Simulation summary

Compound & Space group & Functional & ΔE$_{f}$ [eV atom⁻¹] & expt. \\
\hline
SrKSb & Pnma & r²SCAN+rVV10 & -0.98 & - \\
GaTi$_{2}$ & P6$_{3}$/mmc & r²SCAN+rVV10 & -0.46 & formation enthalpy = -117 kJ/mol (by high-temperature direct synthesis calorimetry) \\
Cu3Si & I4/mmm & r²SCAN & -0.04 & Cu3Si (phase not stated): formation enthalpy = -13.6 kJ/mol, or -0.0352 eV/atom \\
Ti$_{2}$Be$_{3}$N$_{4}$ & P-6m2 & r²SCAN+rVV10 & -1.48 & - \\
ZrSiO4 & Cmmm & LAK & -3.09 & ZrSiO4 (phase not stated): formation enthalpy = -2023.8 kJ/mol, or -3.4959 eV/atom (298 K) \\
Ga$_{8}$IrNp$_{2}$ & P4/mmm & r²SCAN & -0.52 & - \\
Co$_{2}$MgO$_{3}$ & C2/m & r²SCAN+U & -1.84 & - \\
MgLi$_{2}$Cl$_{4}$ & Cmc2$_{1}$ & PBEsol & -1.85 & - \\